Compound	Symmetry	Case	Method	Remark	Result	measured
Ag1 Ce1 S1 Se2 Sr1	Cmcm, no. 63	-	r²SCAN+rVV10	-	principal EFG component V_zz at the Se site 11.8 ×10²¹ V/m²; selenium electric field gradient (EFG) asymmetry parameter 0.07; principal EFG component V_zz at the S site -5.05 ×10²¹ V/m²; sulfur electric field gradient (EFG) asymmetry parameter 0.94; absolute value of eQV_zz/h at the sulfur nucleus 8.47 MHz; maximum sulfur nuclear quadrupole resonance (NQR) frequency 4.82 MHz	-
Hf1 O4 Zr1	Pc, no. 7	Al–Sc defect pair (Al_Zr–Sc_Hf), atomically ordered alloy	DFT-r2SCAN	Al_Zr–Sc_Hf(+2) can rearrange into a lower defect; the host may rearrange around Al_Zr–Sc_Hf(+2); the host may rearrange around Al_Zr–Sc_Hf(0); Al_Zr–Sc_Hf can rearrange into a lower defect	ε(2+/0) − E_v -0.13 eV	-
Co4 La3 Si4	Immm, no. 71	-	DFT-r2SCAN	-	La 5d partial density of states at the Fermi level per eV per La atom 0.59; La 4f partial density of states at the Fermi level per eV per La atom 0.077; Co 3d partial density of states at the Fermi level per eV per Co atom 0.83; Si 3p partial density of states at the Fermi level per eV per Si atom 0.41	-
Cu1 Mg2 Ni2 Sc5	P4/mbm, no. 127	-	DFT-r2SCAN	-	avg. Bader charge (Sc) 1.30 e; avg. Bader charge (Ni) -2.78 e; avg. Bader charge (Cu) -2.17 e	-
Hf4 N4 Ti1 V1	Cm, no. 8	-	BEEF-vdW	-	mean density of states in a window of roughly ±0.4 eV centred on E_F 0.478 states/eV per atom	-
Mo1 N2	P-6m2, no. 187	-	DFT-r2SCAN	-	elastic stiffness constant C11 551 GPa; elastic stiffness constant C12 188 GPa; elastic stiffness constant C13 190 GPa; elastic stiffness constant C33 1008 GPa; elastic stiffness constant C44 213 GPa	-
Cd1 H1 K2 S4 Sb1	P-1, no. 2	-	r²SCAN+rVV10	-	energy above the hull (EAH) 0.0 meV atom⁻¹; atomization energy per atom 3.17 eV per atom; D_calc 3.20 g cm⁻³; E_form (SOC) -0.875 eV per atom	-
Bi1 Sb2 Sc3	Immm, no. 71	121Sb Mössbauer spectrum	r²SCAN+rVV10	-	δ_IS (Sb, rel. to InSb) 1.33 mm/s; Mössbauer quadrupole coupling of antimony -0.30 mm/s; principal EFG component V_zz at the Sb site 0.69 ×10²¹ V/m²; antimony electric field gradient (EFG) asymmetry parameter 0.02	-
ThCr2Si2-type BaRu2As2	I4/mmm, no. 139	-	DFT-r2SCAN	-	resistivity ρ_a at T = 300 K 25 μΩ cm; ρ (I ∥ c) at 300 K 40 μΩ cm	resistivity 170 μΩ cm (polycrystal, 310 K, DC four-probe)
Ba2YGaTe5	Cmc21	-	HSE06 + spin-orbit coupling	-	undoped electrical conductivity over relaxation time along the a axis at 600 K 0.0019 ×10¹⁸ per Ω m s; undoped electrical conductivity over relaxation time along the a axis at 900 K 0.056 ×10¹⁸ per Ω m s; σ_b/τ (undoped, 600 K) 0.00060 ×10¹⁸ per Ω m s; σ_b/τ (undoped, 900 K) 0.014 ×10¹⁸ per Ω m s; intrinsic electrical conductivity in the c direction divided by the relaxation time at 600 K 0.00099 ×10¹⁸ per Ω m s; intrinsic electrical conductivity in the c direction divided by the relaxation time at 900 K 0.026 ×10¹⁸ per Ω m s	-
Mg4 O2 S3 Sr1	Cm, no. 8	-	DFT (LDA)	doubtful: it includes the strain energy of another functional's geometry	excess enthalpy over a mechanical mixture of C2/m SrMg4S5 and C2/m SrMg4O5 123.6 meV atom⁻¹	-
Li1 Na2 Sb1 Se4	I-4, no. 82	keeping the Na2LiPSe4 lattice	DFT-PBEsol	-	m_h* (harmonic average over directions) 0.782 m_0; median ħω of optical transitions 4.361 eV	-
Ba3Fe2NbO9	P-3m1	-	r²SCAN+U	-	principal EFG component V_zz at the Fe site -0.29 ×10²¹ V/m²; iron electric field gradient (EFG) asymmetry parameter 0.00; principal EFG component V_zz at the Nb site -0.56 ×10²¹ V/m²; niobium electric field gradient (EFG) asymmetry parameter 0.00; absolute value of eQV_zz/h at the niobium nucleus 4.32 MHz; maximum niobium nuclear quadrupole resonance (NQR) frequency 0.721 MHz	-
Ge2 Mg3 Pd1 Sc3	P-62m, no. 189	-	DFT-r2SCAN	-	E_form -0.72 eV per atom	-
AgZn2GaO4	I-42m	Ag vacancy	r²SCAN with HSE06 band edges	further charges may be stable	0–0 transition energy for electron capture starting from charge state 0 0.81 eV; Franck–Condon shift for electron capture at charge 0 0.64 eV; average phonon energy ⟨ħω⟩ for electron trapping at a defect of charge 0 51 meV; Huang–Rhys factor (lower bound) for electron capture in the 0 charge state 12.6; classical ΔE_b for nonradiative electron capture at charge 0 0.01 eV	-
Pnma LaRhO3(100) on P-43m Cu3VS4(110)	-	-	r²SCAN+rVV10 with HSE06 band edges	-	valence band lineup (LaRhO3 measured from Cu3VS4) -0.331 eV; conduction band lineup (LaRhO3 measured from Cu3VS4) -0.187 eV	-
BaSrMnSe3	Pnma	-	r²SCAN+rVV10	-	average Bader volume of Ba 27.5 Å³; average Bader volume of Sr 19.7 Å³; average Bader volume of Mn 14.4 Å³; average Bader volume of Se 36.4 Å³	-
Br1 In1 Pb2 Te2	Cmcm, no. 63	-	r²SCAN+rVV10	-	E_form -0.53 eV per atom	-
Au2 P1 Rb4 Sb1	Amm2, no. 38	-	r²SCAN+rVV10	-	number of 5p electrons per antimony atom in filled states 4.4; antimony 5p band centre (filled states only, valence band top at zero) -1.48 eV; number of 3p electrons per phosphorus atom in filled states 4.4; phosphorus 3p band centre (filled states only, valence band top at zero) -1.77 eV	-
shandite-type Rh3Pb2S2	-	-	DFT-r2SCAN	-	R at λ = 450 nm 44 %; R at λ = 550 nm 43 %; R at λ = 633 nm 49 %; R at λ = 650 nm 50 %	-
Cs3 Nb1 Po4	I-43m, no. 217	-	r²SCAN+rVV10	-	conduction-band density-of-states effective mass 1.5 m_0; effective density of states in the conduction band at 300 K 4.6e+19 per cm³; E_CB2 − E_CB1 0.00 eV; m_h* 1.1 m_0; DOS effective mass m*_DOS (holes) 2.2 m_0; 300 K effective density of valence-band states N_V 7.9e+19 per cm³	-
Hf3NbN3	R3m	-	DFT-PBEsol	-	mean density of states in a window of roughly ±0.2 eV centred on E_F 0.447 states/eV per atom	-
Ir1 P4 Pt1	Pbca, no. 61	temperature: 300	Boltzmann equation in r²SCAN	-	r2SCAN BTE mode-averaged phonon linewidth normalized by frequency at 300 K 0.24 %; coherence fraction κ_C/(κ_P + κ_C) at 300 K from r2SCAN BTE calculations 0.57 %	-
melt-quenched amorphous Ge–Te–Se (22 at.% Ge, 25 at.% Te and 53 at.% Se)	-	-	r²SCAN+rVV10	a learned potential made the glass; this method failed its lab check; its conductivities tend to be low	k_AF (T = 600 K) 0.128 W m-1 K-1	-